Simulation summary

Formula & Symmetry & System & Theory & Result & experiment \\
\hline
rhombohedral germanium telluride & - & under 0.5 GPa pressure & DFT-r2SCAN & computed E$_g$ (direct) 0.796 eV & - \\
Hg$_2$Mg$_4$Te$_3$S$_3$ & P1 & - & DSH+SOC & computed E$_g$ (direct) 2.222 eV & - \\
2H-zinc selenide & - & under biaxial strain of -3% in the (10-10) plane & DFT-HSE06 & computed E$_g$ (direct) 2.545 eV & unstrained ZnSe (wurtzite, P63mc): band gap 2.8 eV \\
WMo2Se2Te4 & P3m1 & +2% biaxial strain in the (0001) plane & rVV10 & computed E$_g$ (direct) 0.386 eV & - \\
SnGe$_{11}$Si$_2$ & R3m & under 4 GPa pressure & DFT-HSE06 & computed E$_g$ (direct) 0.538 eV & - \\
Al$_2$Ga$_2$Sr$_2$TeS$_7$ & Cm & +2.4% strain applied along the [100] axis & DFT-HSE06 & computed E$_g$ (direct) 3.786 eV & - \\
ZnHg$_2$MgTe$_4$ & Pmm2 & - & DFT-HSE06 & computed E$_g$ (direct) 1.133 eV; m$_h$* (harmonic average over directions) 0.190 m_0 & - \\
AlInPAs & P3m1 & -1.5% strain applied along the [1-100] axis & r2SCAN+D3(BJ) & computed E$_g$ (direct) 1.329 eV & - \\
UAg$_2$O$_4$ & I4/mmm & - & DFT-r2SCAN & computed E$_g$ (direct) 1.794 eV & - \\
TaMg$_2$N$_3$ & C2/c & -0.75% strain applied along the [010] axis & mBEEF & computed E$_g$ (direct) 2.695 eV & - \\
C$_2$H$_2$BClF$_3$N & P-1 & under 1.5 GPa pressure & HSE06+D3(BJ) & computed E$_g$ (direct) 6.345 eV & - \\
Al4P2AsSb & Amm2 & -0.75% biaxial strain in the (001) plane & DFT-r2SCAN & computed E$_g$ (direct) 0.929 eV & - \\
Al$_3$GaSc$_4$N$_8$ & R3m & fixed Sc$_4$InAl$_3$N$_8$ cell & DD-r2SCANH & computed E$_g$ (direct) 2.311 eV & - \\
K2SiAsP & Ima2 & -2.4% uniaxial strain along [001], other dimensions held & DFT-HSE06 & computed E$_g$ (direct) 2.353 eV; strain energy 2.049 meV per atom; applied uniaxial stress (σ > 0 for tension) -0.953 GPa & - \\
bismuth niobate (BiNbO$_4$) & Cmc2$_1$ & - & HISS & computed E$_g$ (direct) 4.530 eV; m$_h$* (harmonic average over directions) 2.455 m_0 & BiNbO4 (P-1): band gap 3.36 eV (powder, diffuse reflectance) \\
Bi$_2$CdS$_4$ & R-3m & - & HSE06+D3 & computed E$_g$ (direct) 1.673 eV; m$_h$* (harmonic average over directions) 1.370 m_0 & - \\
Sn$_4$GeS$_4$Se$_6$ & P3m1 & - & HSE06+D3 & computed E$_g$ (direct) 1.131 eV; m$_h$* (harmonic average over directions) 0.524 m_0 & - \\
ScGaAl2O6 & P-3m1 & - & DFT-r2SCAN & computed E$_g$ (direct) 4.141 eV & - \\
orthorhombic bismuth selenide & - & applied [010]–[001] shear of +1.5% & DFT-HSE06 & computed E$_g$ (direct) 1.514 eV & unstrained Bi2Se3 (R-3m): band gap 0.3 eV (298 K) \\
sodium tetraiodoaluminate (NaAlI$_4$) & I-4 & - & DFT-HSE06 & computed E$_g$ (direct) 4.995 eV; VRH shear modulus G 0.99 GPa; isotropic Young's modulus in the Voigt–Reuss–Hill (VRH) scheme 2.68 GPa; stiffness matrix element C11 4.04 GPa; stiffness matrix element C12 1.88 GPa; stiffness matrix element C13 3.22 GPa & - \\
BaO & P63/mmc & (10-10) surface, 15.6 Å film & DFT-PBEsol & computed E$_g$ (direct) 1.857 eV & bulk BaO (NaCl type, Fm-3m): smallest direct gap 3.98 eV (single crystal, 2 K, direct gap at X point) \\
GaIn$_5$P$_4$Sb$_2$ & Cm & +1.6% biaxial strain parallel to (001), zero out-of-plane strain & DFT-HSE06 & computed E$_g$ (direct) 0.353 eV & - \\
C4H10Se & P1 & - & DD-PBE0 & computed E$_g$ (direct) 6.342 eV & - \\
GaHgCsF$_6$ & P312 & - & SCAN0 & computed E$_g$ (direct) 6.234 eV & - \\
1T-hafnium disulfide & P-3m1 & - & HSEsol & computed E$_g$ (direct) 2.750 eV & - \\
Al$_5$AsSb$_4$ & R3m & under biaxial strain of -1.6% in the (0001) plane & HSE03 & computed E$_g$ (direct) 0.988 eV & - \\
Ga$_5$InTe$_3$Se$_3$ & Cm & -1% strain applied along the [010] axis & HSE06+D3(BJ) & computed E$_g$ (direct) 1.681 eV; strain energy 0.630 meV per atom; applied uniaxial stress (σ > 0 for tension) -0.762 GPa & - \\
Al$_3$Ga$_3$Sb$_2$PAs$_3$ & Cm & - & PBEsol0 & computed E$_g$ (direct) 2.445 eV & - \\
SiO2 & C2221 & - & DFT-HSE06 & computed E$_g$ (direct) 7.520 eV & SiO2 (P42/mnm): optical gap 8.75 eV (single crystal, 290 K, optical absorption threshold) \\
wurtzite beryllium selenide & - & applied [1-100]–[11-20] shear of +3% & DD-r2SCANH & computed E$_g$ (direct) 5.399 eV & unstrained BeSe (zincblende, F-43m): smallest direct gap 5.5 eV (direct gap at zone centre) \\
Ga$_7$InSe$_6$S$_2$ & P3m1 & under 0.5 GPa pressure & MS2 & computed E$_g$ (direct) 1.321 eV & - \\
SnGe$_3$Se$_3$Te & Amm2 & under biaxial strain of +2% in the (100) plane & vdW-DF-C09 & computed E$_g$ (direct) 0.603 eV & - \\